First-principles data

Hf₂Ni₆Ga (No. 164) was studied in r²SCAN, where its formation enthalpy equals -0.4 eV atom⁻¹.
Within rev-vdW-DF2, Nb₅TlPb₂Te₂ (No. 123) is found to have a formation enthalpy of -0.1 eV atom⁻¹.
Within r²SCAN, cobalt monoboride (No. 62) is found to have a formation enthalpy of -0.3 eV atom⁻¹.
BiSi₂Se₆ (No. 5) was studied in r2SCAN+rVV10, where its formation enthalpy equals -0.4 eV atom⁻¹.
Within r2SCAN+rVV10, a random alloy of MgSe0.889S0.111 (F-43m) is found to have a formation enthalpy of -1.5 eV atom⁻¹.
Within PBEsol, K2HfH6 (P-62m) is found to have a formation enthalpy of -0.4 eV atom⁻¹.
Ti₂AuC (No. 160) was studied in HSE06, where its formation enthalpy equals -0.7 eV atom⁻¹.
Within r2SCAN+rVV10, Rb₂SnTe₅ (No. 140) is found to have a formation enthalpy of -0.7 eV atom⁻¹.
Within r2SCAN+rVV10, corrected for spin-orbit coupling, B11 TiAu (P4/nmm) is found to have a formation enthalpy of -0.5 eV atom⁻¹.
Within r²SCAN, Mn₅MoSi₂ (No. 115) (remark: doubtful: it includes the strain energy of another functional's geometry) is found to have a formation enthalpy of 0.0 eV atom⁻¹.
Within r²SCAN, NaBe₂In₃F₈ (No. 164) is found to have a formation enthalpy of -2.7 eV atom⁻¹.
YbNi₃ (No. 166) was studied in r²SCAN, where its formation enthalpy equals -0.3 eV atom⁻¹. When it is measured, the formation enthalpy is -104 kJ/mol.
Ba2SbAt (R-3m) was studied in r2SCAN+rVV10, where its formation enthalpy equals -1.6 eV atom⁻¹.
ZnCoF₅ (No. 2) was studied in r2SCAN+U, where its formation enthalpy equals -2.3 eV atom⁻¹.
CdHg₃Sn₄Se₄ (No. 156) was studied in LDA (remark: doubtful: it includes the strain energy of another functional's geometry), where its formation enthalpy equals -0.2 eV atom⁻¹.
bismuth antimonate (No. 141) was studied in PBEsol, where its formation enthalpy equals -1.3 eV atom⁻¹.